Calculated properties

## Pt3In2 (space group P63/mmc), -3% uniaxial strain along [1-100]
DFT-PBEsol results
calculated bandgap: 0.00 eV
expt.: unstrained Pt3In2 (P63/mmc): band gap = 0 eV (a metal, no gap)

## Ti3Os3Si2P (space group P-62m)
r2SCAN+rVV10 results
calculated bandgap: 0.00 eV

## BrMnO3Sr2 (space group P4/nmm)
r2SCAN+U+rVV10 results
calculated bandgap: 0.00 eV

## tristrontium tungstate (space group C2/m)
GW (G₀W₀@HSE06) results
calculated bandgap: 5.04 eV

## molybdenum sesquioxide (space group R-3c)
DFT-HSE06 results
calculated bandgap: 2.80 eV

## gold tin antimonide Au2SnSb2 (space group R-3m), -3% equibiaxial strain in (0001)
DFT-HSE06 results
calculated bandgap: 0.00 eV

## lead hafnium oxide (space group R3m), P = 10 GPa
DFT-PBEsol results
calculated bandgap: 2.81 eV
expt.: PbHfO3 (perovskite, Pbam) at ambient pressure: band gap = 3.4 eV (optical measurement)

## As4FeOY4 (space group I4mm)
r2SCAN+rVV10 results
calculated bandgap: 0.00 eV

## Hg3Zn3S4Se2 (space group P3m1)
DFT-HSE06 results
calculated bandgap: 1.23 eV

## zirconium niobium tin carbide ZrNb3Sn2C2 (space group P3m1)
DFT-r2SCAN results
calculated bandgap: 0.00 eV

## H2INa (space group P2_1/m), two-dimensional structure, 3 layers thick
HSE06+D3 results
remark: doubtful: the cell may not be fully relaxed
calculated bandgap: 5.45 eV

## beryllium molybdenum oxide BeMo2O4 (space group Ima2)
r2SCAN+U results
calculated bandgap: 1.52 eV